Calculated properties

Calculations on La5GdN6 (lanthanum gadolinium nitride) in P1, triclinic with r2SCAN meta-GGA yield a magnetic polarization J of 0.37 T.

With r2SCAN meta-GGA, we obtain for La2C2O in C2/c a spectral reflectance R(λ) at 450 nm of 21 %, a spectral reflectance R(λ) at 550 nm of 35 %, a spectral reflectance R(λ) at 633 nm of 45 % and a spectral reflectance R(λ) at 650 nm of 46 %.

Calculations on LaMnO6SrTa in Pc, monoclinic with r2SCAN+U yield a largest site-resolved magnetic moment of 4.22 Bohr magnetons, a magnetic polarization J of 0.00 T and a FM stabilisation energy against the most favourable competing order of -5 meV per magnetic atom.

With BEEF-vdW, we obtain for alpha-Ta2C in P-3m1 a lattice parameter a of 3.120 angstrom and a lattice parameter c of 4.962 angstrom. In the lab, it shows a = 3.103, c = 4.938 Å (experimental value quoted from Bowman).